Calculated properties

r²SCAN+rVV10 predicts that TaCCl6F2 [P1] has a formation energy from the elements of -1.5 eV atom⁻¹.

In experiments on unstrained ZnS (2H, P63mc), the band gap is 3.91 eV (2 K, gap at Gamma). DFT-HSE06 gives wurtzite zinc monosulfide [P63mc] (+2% biaxial strain in the (0001) plane) a calculated bandgap of 3.4 eV.

DFT (LDA) gives Zr3Cu [P4/mmm] a density of 7.39 g/cc and a density of states at the Fermi level of 0.79 per eV per atom.

Experimentally, KCrF3 (C2/m) has a volume of 14.55 Å³/atom (diffraction). a learned potential, on a structure that the potential relaxed and DFT didn't predicts that potassium trifluorochromate(II) [C2/m] has a volume of the MLFF-optimized structure without DFT optimization of 14.26 A^3/atom, a MLIP formation energy (MLIP-relaxed structure, no DFT relaxation) of -2.856 eV atom⁻¹ and a machine-learned force field energy above the hull of competing phases (MLFF-optimised geometry, not optimised by DFT) of 12 meV atom⁻¹.